DFT results

formula; space group; system; expt.; functional; remark; result
hexagonal close-packed ruthenium metal; -; dilute solid solution of chromium; -; DFT-r2SCAN; it replaces Ru; "E_sol relative to the pure solute element 0.21 eV; E_sol at the solubility limit 0.21 eV; misfit volume ΔV -0.9 Å³ per solute atom; magnetic moment of the solute atom 1.9 Bohr magnetons"
monoclinic NaPbZnCl₅; C2/c, monoclinic; -; -; r²SCAN+rVV10; -; "average volume of sodium atoms by Bader partitioning 8.7 Å3; average volume of lead atoms by Bader partitioning 25.6 Å3; average volume of zinc atoms by Bader partitioning 12.5 Å3; average volume of chlorine atoms by Bader partitioning 31.6 Å3"
hexagonal GaN(101̄0) with a Hf(101̄0) overlayer; -; -; -; r²SCAN+rVV10; -; "smallest cross-interface atomic separation 2.01 Å; interfacial dipole -0.406 eV"
orthorhombic Rb₂ZrTeS₂; Cmcm, orthorhombic; -; -; r²SCAN+rVV10; -; "ΔE_hull 0.0 meV per atom; atomization energy per atom 4.33 eV per atom; crystallographic density D_x 3.83 g/cc; formation energy with SOC -1.609 eV per atom"
HfWZn4; F-43m; neutral Hf-on-Zn antisite, 24-atom cell, from the pure elements; -; MS0; doubtful: it includes the strain energy of another functional's geometry; formation energy 0.92 eV
trigonal La₃Ga₅SnO₁₄; P3, trigonal; -; -; TASK; -; calculated E_g^dir − E_g (TASK) 0.10 eV
Cs2BaU2O7; I4/mmm; -; -; r²SCAN+U; -; m_e* 4.20 mₑ
orthorhombic Mg₃Se₂S; Immm, orthorhombic; electron transport; -; r²SCAN with spin–orbit coupling; -; "peak relaxation-time-normalized power factor at 300 K 7.4 ×10¹⁰ W/(m K² s); peak relaxation-time-normalized power factor at 600 K 20 ×10¹⁰ W/(m K² s); peak relaxation-time-normalized power factor at 900 K 37 ×10¹⁰ W/(m K² s)"
monoclinic SrC₂ (strontium dicarbide); C2/m, monoclinic; -; SrC2 (I4/mmm): volume = 19.09 Å³/atom (diffraction); PET-MAD-S 1.6+D3(BJ) (machine-learned potential); -; cell volume per atom 19.1 Å³ per atom
monoclinic C₄H₆N₁₀; P2₁/c, monoclinic; -; -; r²SCAN+rVV10; -; "mean atoms-in-molecules (AIM) charge on C 1.60 e; mean atoms-in-molecules (AIM) charge on H 0.50 e; mean atoms-in-molecules (AIM) charge on N -0.94 e"
monoclinic Cs₂Tl₃OsO₆; C2/m, monoclinic; -; -; DFT-r2SCAN; -; "maximum ρλ over the transport axes 274 ×10⁻¹⁶ Ω m²; current spin polarisation P 100 %"
tetragonal ordered Mg₀.₅Zn₀.₅S; P4̄m2, tetragonal; magnesium vacancy defect; -; r²SCAN with HSE06 band edges; further charges may be stable; "(3+/2+) CTL above the VBM 0.12 eV; (3+/2+) CTL below the CBM 3.68 eV; (2+/0) CTL above the VBM 0.93 eV; (2+/0) CTL below the CBM 2.88 eV; (−/2−) CTL above the VBM 1.98 eV; (−/2−) CTL below the CBM 1.83 eV"
tetragonal TiFe₄Si₂; P4₂/mnm, tetragonal; -; -; DFT-r2SCAN; -; density of states at the Fermi energy 0.60 per eV per atom
monoclinic K₂NaUCl₆; P2₁/c, monoclinic; -; -; r²SCAN+U; -; net magnetic moment μ 0.30 μB/atom
monoclinic double perovskite barium neodymium niobate; C2/m, monoclinic; -; -; DFT-r2SCAN; -; "electron polaron coupling constant α 2.82; electron-polaron binding energy E_b 191 meV; electron polaron effective mass 1.6 mₑ; effective LO phonon energy ħω_LO 65 meV"
Ca2Pt3Si; R-3m; -; -; DFT-r2SCAN; -; "TCR at 300 K 0.36 % per K; electrical resistivity at 77 K 3.6 micro-ohm cm; 8 nm wire resistivity at 300 K along the best of three axes 22 micro-ohm cm; current-weighted electron mean free path at 300 K 7.2 nm; Drude momentum relaxation time at 300 K 9.0 fs; κ_el at 300 K from the Wiedemann–Franz relation 33 W m-1 K-1"
monoclinic La₂CrVS₆; P2₁/c, monoclinic; -; -; r²SCAN shifted to the HSE06 gap; -; "refractive index n_a at 589 nm 3.13; index of refraction at 589 nm for light polarized perpendicular to the ab-plane 3.46; index of refraction along b at a wavelength of 589 nm 3.46"
(011̄) triclinic Fe₇O₈ surface; P1̄, triclinic; terminated by Fe₃O₄ over Fe₄O₄ and, on the other side, terminated by Fe₄O₄ over Fe₃O₄; -; r²SCAN+U; -; "mean surface excess energy per unit area 0.79 J m-2; mean direction-averaged surface stress (tensile positive) 2.0 N/m"
cubic Ba₂NiPtO₆; Fm3̄m, cubic; -; -; r²SCAN+U; -; "interband part of Im ε(ω) at a photon energy of 3 eV 1.4; interband part of Im ε(ω) at a photon energy of 5 eV 3.5"
monoclinic Na₃PmEr₂S₆; C2/m, monoclinic; -; -; DFT-r2SCAN; -; "m_e* along a 0.49 mₑ; electron effective mass along b 0.50 mₑ; out-of-plane (⊥ ab) electron effective mass m* 0.72 mₑ"
monoclinic TiV₄Mn; C2/m, monoclinic; -; -; r²SCAN with spin–orbit coupling; -; orbital magnetic moment of titanium with spins along the b axis -0.005 Bohr magnetons
BaMg6Ge2; P4/mmm; -; -; DFT-r2SCAN; -; cell volume per atom 23.9 Å³ per atom
triclinic ScNpO₄(OH)₂; P1̄, triclinic; -; -; DFT-r2SCAN; -; "nearest-neighbour O–H distance 0.97 Å; nearest-neighbour Np–O distance 1.90 Å; nearest-neighbour Sc–O distance 2.08 Å"
orthorhombic Fr₃RbF₄; Cmmm, orthorhombic; -; -; DFT-r2SCAN; -; "nearest-neighbour Rb–F distance 2.91 Å; nearest-neighbour Fr–F distance 3.02 Å"
hexagonal SrLiAs; P6₃/mmc, hexagonal; -; -; DFT-r2SCAN; -; lowest optical phonon frequency at Γ (imaginary shown as negative) 91.29 cm-1
NbRu2Al; Fm-3m; +1.6% uniaxial strain along [001]; -; optB86b-vdW; -; lowest optical phonon frequency at Γ (imaginary shown as negative) 194.6 cm-1
MgIn6Bi2; C2/c; -; -; r²SCAN+rVV10; -; cell volume per atom 27.1 Å³ per atom
R-3m Ge4As2Te7(0001) on P21/c NdPO4(001); -; -; -; r²SCAN+rVV10; -; "interfacial work of separation 0.32 J m-2; smallest cross-interface atomic separation 3.04 Å"
tetragonal Sc₃Co₂Ru; P4/mmm, tetragonal; -; -; DFT-r2SCAN; -; density of states at the Fermi energy 0.42 per eV per atom
monoclinic BaSn₂S₃; C2/c, monoclinic; -; BaSn2S3 (P21/m): volume = 26.70 Å³/atom (diffraction); r²SCAN+rVV10; -; cell volume per atom 28.4 Å³ per atom
orthorhombic AgCrZrS₄; Imma, orthorhombic; -; -; DFT-r2SCAN; -; "phonon cutoff frequency 373 cm-1; mean phonon frequency 209 cm-1; Debye temp. (from avg. phonon frequency) 400 K; width of the largest phonon bandgap 0 cm-1; zero-point energy (ZPE) 38.8 meV per atom; c_v at 298 K 0.417 kJ/(kg K)"
orthorhombic Fe₂Pt₃Al; Cmmm, orthorhombic; -; -; DFT-r2SCAN; -; cell volume per atom 14.1 Å³ per atom